BiTl4 (P-3m1)
functional: DFT-HSE06
V/N: 30.6 Å^3/atom

NiTaTi2 (P4/mmm)
functional: HISS
V/N: 15.4 Å^3/atom

molybdenum iron boride (P4/mbm), +1.6% (110) biaxial strain
functional: SevenNet-l3i5 (machine-learned potential)
V/N: 10.7 Å^3/atom
experiment: unstrained Mo2FeB2 (P4/mbm): volume 10.60 Å³/atom (diffraction)

CuN8S5Zr8 (P2/m)
functional: DFT-r2SCAN
V/N: 14.9 Å^3/atom